{"formula": "zinc-blende InBi", "experiment": "InBi (P4/nmm): volume = 29.88 Å³/atom (diffraction)", "xc": "hybrid DFT (HSE06)", "average volume per atom [A^3/atom]": 38.4}
{"formula": "ZnSeO3", "sg": "Pnma", "case": "Li on Zn's site", "xc": "DD-RSH-CAM", "remark": "further charges may be stable", "(0/−1) CTL above the VBM [eV]": 1.17, "(0/−1) CTL below the CBM [eV]": 5.15}
{"formula": "Sc₈In₂Ga", "sg": "Immm, #71", "xc": "DFT (r2SCAN)", "nearest-neighbour Sc–Ga distance [Å]": 2.72, "nearest-neighbour Sc–In distance [Å]": 3.05, "first-neighbor distance r(Sc–Sc) [Å]": 3.09}
{"formula": "Mg₆PtAg", "sg": "R3̄m, #166", "xc": "DFT (r2SCAN)", "Drude plasma energy ħΩ_p [eV]": 6.92, "square root of the mean-square Fermi velocity [×10⁵ m/s]": 10.9, "ρλ [×10⁻¹⁶ Ω m²]": 11.4, "plasma frequency along the direction where it is lowest [eV]": 6.70, "largest intraband plasma frequency [eV]": 7.03, "resistivity scaling figure of merit ρλ for the best axis [×10⁻¹⁶ Ω m²]": 11.0}
{"formula": "Mg2Au2Ga3", "sg": "C2/m", "xc": "DFT (r2SCAN)", "average volume per atom [A^3/atom]": 18.2}
{"formula": "ordered Ba₁.₅Ca₁.₅Ag₂", "sg": "Amm2, #38", "xc": "DFT (r2SCAN)", "single-crystal elastic constant C11 [GPa]": 32.9, "single-crystal elastic constant C12 [GPa]": 21.3, "single-crystal elastic constant C13 [GPa]": 22.6, "single-crystal elastic constant C22 [GPa]": 40.6, "single-crystal elastic constant C23 [GPa]": 13.9, "single-crystal elastic constant C33 [GPa]": 32.3}
{"formula": "LaFeGe₃", "sg": "I4mm, #107", "experiment": "Debye temperature = 298 K (polycrystal, calorimetric, adiabatic heat-pulse calorimetry)", "xc": "DFT (r2SCAN)", "highest phonon frequency ω_max [1/cm]": 297, "DOS-weighted average phonon frequency ω_av [1/cm]": 154, "θ_D (from mean phonon frequency) [K]": 295, "largest gap in the vibrational density of states (VDOS) [1/cm]": 38, "phonon zero-point energy E_ZP [meV/atom]": 28.6, "specific heat c_v at 298 K [J/(g K)]": 0.287}
{"formula": "wurtzite ZnO", "sg": "P6₃mc, #186", "case": "complex of a Cu-for-Zn substitution and a Sn-for-Zn substitution", "xc": "DFT (r2SCAN)", "(+2/+1) CTL above the VBM [eV]": 0.72}
{"formula": "SrAg2SiSe2S2", "sg": "C2", "xc": "DFT (r2SCAN)", "splitting of the top two valence bands [eV]": 1.53}
{"formula": "Pt₂AgZn₆", "sg": "C2/m, #12", "xc": "DFT (r2SCAN)", "width of the hyperbolic region [eV]": 0.00, "average imaginary part of the interband relative permittivity (800–2500 nm)": 39}
{"formula": "BiNiO(AsO4)", "sg": "P-1", "xc": "r2SCAN+U shifted to the HSE06 gap", "refractive index n for 589 nm light polarised almost normal to the a–b plane": 2.07, "589 nm refractive index along an indicatrix axis inclined at 38° to b": 2.10, "index of refraction at 589 nm along a principal axis tilted 43° from a": 2.14}
{"formula": "BaAu(SeO₃)₂", "sg": "C2/c, #15", "xc": "DFT (r2SCAN)", "electron effective mass along [010] [m0]": 1.6, "electron effective mass at 30° from [101̄] [m0]": 33}
{"formula": "ordered TiIn₀.₇₅Ga₀.₂₅", "sg": "P4/mmm, #123", "xc": "DFT (r2SCAN)", "ρλ along the worst axis [×10⁻¹⁶ Ω m²]": 85.2}
{"formula": "LuHBrI", "sg": "P-3m1", "xc": "PET-MAD-S 1.6+D3(BJ) (machine-learned potential)", "remark": "without LO-TO splitting", "maximum zone-center phonon frequency (no LO-TO splitting) [1/cm]": 1068}
{"formula": "Co(0001)/WO₃(001) stack", "xc": "r2SCAN+rVV10 with HSE06 band edges", "E_c − E_F at the interface [eV]": 0.183}
{"formula": "Ca2AgCuP2", "sg": "P-6m2", "xc": "PET-MAD-S 1.6 (machine-learned potential)", "lowest zone-center optical phonon frequency (negative if imaginary) [1/cm]": 75.87}
{"formula": "La2Ru", "sg": "Pnma", "case": "(010) surface", "xc": "DFT (r2SCAN)", "surface energy γ [J/m^2]": 0.78}
{"formula": "Ti₂FeIr₂CuAl₂", "sg": "P4̄m2, #115", "xc": "DFT (r2SCAN)", "electric field gradient (EFG) V_zz at aluminum nuclei [×10²¹ V/m²]": -0.48, "Al quadrupolar asymmetry parameter η_Q": 0.84, "Al quadrupolar coupling magnitude [MHz]": 1.70, "position of the highest-frequency peak in the aluminum NQR spectrum [MHz]": 0.463}
{"formula": "Tm₂S₃", "sg": "P2₁/m, #11", "xc": "r2SCAN shifted to the HSE06 gap", "refractive index extrapolated to infinite wavelength": 2.50, "ion-clamped dielectric constant": 6.25, "RI at 589 nm": 2.66, "double refraction at long wavelengths": 0.027, "optical anisotropy Δn (589 nm)": 0.036, "energy at which direct absorption first reaches 1 per micrometre [eV]": 2.60}
{"formula": "TeO₃(112̄0) covered by Zn₃Mo₂O₉(001)", "xc": "r2SCAN+rVV10 with HSE06 band edges", "valence-band edge of Zn₃Mo₂O₉ above that of TeO₃ [eV]": 1.69, "conduction-band edge of Zn₃Mo₂O₉ above that of TeO₃ [eV]": 2.95}
{"formula": "Cd₂V₃O₈", "sg": "C2/m, #12", "xc": "DFT (PBEsol)", "magnetic moment per atom [μB per atom]": 0.23}
{"formula": "ordered BaMg₀.₂₅Zn₀.₇₅", "sg": "P4/mmm, #123", "xc": "DFT (r2SCAN)", "reflectivity for light of wavelength 450 nm [%]": 58, "reflectivity for light of wavelength 550 nm [%]": 62, "reflectivity for light of wavelength 633 nm [%]": 50, "reflectivity for light of wavelength 650 nm [%]": 48}
{"formula": "Tl2B12H12", "sg": "Fm-3", "xc": "GW (G0W0 from r2SCAN)", "calculated direct gap E_g^dir [eV]": 6.98, "quasiparticle residue at the top of the valence band": 0.81, "QP renormalization factor Z_CBM": 0.84, "calculated band gap with SOC [eV]": 5.83, "calculated minimum vertical band gap in the presence of SOC [eV]": 6.21}
{"formula": "GaSnAsO6", "sg": "P-31c", "case": "at 600 K", "xc": "DFT (r2SCAN)", "κ_ph [W/(m·K)]": 10, "lattice thermal conductivity without isotope scattering [W/(m·K)]": 10, "polycrystalline lattice thermal conductivity (100 nm grain size) [W/(m·K)]": 6.8, "lattice component of thermal diffusivity [mm²/s]": 2.7, "isochoric volumetric heat capacity [MJ/(m³ K)]": 3.68, "anharmonic phonon linewidth as a percentage of phonon frequency (weighted by heat capacity)": 2.3}